Computed values

Formula & Space group & Case & Method & Remark & Result & experimental value \\
\hline
SnCdCu$_{2}$Se$_{2}$S$_{2}$ & C2 & hole-type charge carriers & HSE06 + SOC & - & peak relaxation-time-normalized power factor at 300 K with S at least 100 μV K⁻¹ in absolute value 12 ×10¹⁰ W/(m K² s) & - \\
LaMn2SiN & Cmcm & +0.75% uniaxial strain along [100] & r²SCAN & - & V/N 16.1 Å^3/atom & - \\
TaHf$_{2}$N$_{3}$ & Immm & - & PET-MAD-S 1.6 (machine-learned potential) & - & lowest optical-branch frequency at the BZ center (negative for an imaginary mode) -90.88 cm⁻¹ & - \\
GaIn$_{3}$As$_{2}$Sb$_{2}$ & Amm2 & (010)-plane biaxial strain: -2% & r²SCAN & - & V/N 29.5 Å^3/atom & - \\
La$_{6}$AsP$_{2}$Te$_{3}$ & C2/m & - & r²SCAN+rVV10 & - & bulk modulus B$_{0}$ 68 GPa & - \\
AgCu$_{4}$Yb & F-43m & - & r²SCAN & - & Yb 5d orbital occupancy per atom 2.5; barycentre of the filled part of the Yb 5d band referenced to the Fermi energy -3.36 eV; Yb 4f orbital occupancy per atom 13.7; barycentre of the filled part of the Yb 4f band referenced to the Fermi energy -0.36 eV; Cu 3d orbital occupancy per atom 9.8; barycentre of the filled part of the Cu 3d band referenced to the Fermi energy -3.17 eV & - \\
PbKP & P6$_{3}$mc & - & HSE06 & - & calculated minimum direct energy gap 1.03 eV; calculated SOC-corrected band gap 0.86 eV; calculated smallest direct gap including spin–orbit coupling (SOC) 0.95 eV & - \\
FeMn$_{3}$Si$_{4}$ & R3 & - & r²SCAN+DMFT at 600 K with a fixed double counting & - & relative DMFT spectral weight of the magnetic ions at the poorer gap edge (taken as 0 for no gap or a gap set by a wide band) 0.00 % & - \\
tetragonal Cs$_2$TaBr$_5$Cl & I4mm & - & r²SCAN+rVV10 & - & m$_{h}$ (∥ ab) 16 m₀; c-axis hole mass m$_{h}$,c 28 m₀ & - \\
GaInMg$_{2}$Sc$_{2}$ & P-6m2 & - & r²SCAN & metallic, and in good metals electrons carry most of the heat & K/μ 1.43; longitudinal sound velocity 5.45 km s⁻¹; shear wave velocity 3.28 km s⁻¹; mean sound speed 3.62 km s⁻¹; Debye characteristic temperature 391 K; minimal lattice thermal conductivity (k$_{min}$) 0.88 W m⁻¹ K⁻¹ & - \\
MoBaO$_{3}$ & R-3m & double counting: following, bands: pbesol, kelvin: 600 & PBEsol+DMFT at 600 K & - & relative DMFT spectral weight of the magnetic ions at the poorer gap edge (taken as 0 for no gap or a gap set by a wide band) 0.00 % & - \\
BiPd$_{6}$Mg & P4/mmm & - & r²SCAN & - & high-energy cut-off of the phonon spectrum 30 meV & - \\
GeAs2-type SiP$_{2}$ & - & - & GW (G₀W₀@r²SCAN) & - & calculated bandgap 2.10 eV & optical gap 1.89 eV (300 K, optical absorption) \\
non-crystalline Hf$_{16.67}$Si$_{16.67}$O$_{66.67}$ & - & carbon interstitial defect (C$_{\mathrm{i}}$) & HSE06 & this method missed its lab check; a learned potential made the glass; only 3 of 6 sites gave a value & standard deviation of the vertical +2 → +1 trap level above the valence band edge, taken over sites 0.40 eV & - \\
In$_{5}$NiMg$_{8}$ & I-4 & - & r²SCAN & - & Fermi-level density of states 0.31 per eV per atom & - \\
Zr2CoRh & P4/mmm & - & r²SCAN & - & lowest optical-branch frequency at the BZ center (negative for an imaginary mode) 107.5 cm⁻¹ & - \\
diamond cubic Si & Fd-3m & Sn on Si's site next to interstitial Si & r²SCAN & - & (2+/0) level relative to the valence band maximum 0.52 eV; (0/-) level relative to the valence band maximum 0.81 eV & - \\
β-Ga2O3 & C2/m & N on O's site, site 4i at 0.5 0 0.76 & r²SCAN with HSE06 band edges & - & zero-phonon line (ZPL) for hole capture at q = -1 3.02 eV; relaxation energy E$_{rel}$ (hole capture, initial charge -1) 1.01 eV; mean phonon energy ħω for hole capture at q = -1 57 meV; lower bound on the electron–phonon coupling strength (Huang–Rhys S) for hole capture at defect charge -1 17.8; classical hole capture barrier from the configuration coordinate diagram (initial charge -1) 1.00 eV; luminescence peak if a centre of charge -1 captures a hole radiatively 2.01 eV & - \\
RuNi$_{3}$Y$_{4}$ & P4/mmm & - & r²SCAN & - & E$_{form}$ -0.33 eV/atom & - \\
Pd$_{2}$BaO$_{4}$ & I4$_{1}$/a & - & r²SCAN & - & Ba-site V$_{zz}$ 2.56 ×10²¹ V/m²; η of the EFG at Ba 0.00; size of the Ba NMR quadrupolar coupling C$_{Q}$ 14.6 MHz; maximum barium nuclear quadrupole resonance (NQR) frequency 7.31 MHz; O-site V$_{zz}$ 6.88 ×10²¹ V/m²; η of the EFG at O 0.23 & - \\
monoclinic In$_2$GaAlSe$_4$ & C2 & - & PET-MAD-S 1.6 (machine-learned potential) & - & lowest optical-branch frequency at the BZ center (negative for an imaginary mode) 20.32 cm⁻¹ & - \\
Zn$_{2}$GeO$_{4}$ & Cmmm & - & PBE0 & - & lowest optical-branch frequency at the BZ center (negative for an imaginary mode) 87.45 cm⁻¹ & - \\
Nb3Pb on GaN(0001) & - & - & r²SCAN & - & γ$_{int}$ 0.22 J/m^2 & - \\
BiSnSc$_{4}$N$_{2}$ & P-6m2 & - & r²SCAN & - & minimum Sc–N interatomic distance 2.24 Å; minimum Sc–Sn interatomic distance 3.08 Å; minimum Sc–Bi interatomic distance 3.11 Å & - \\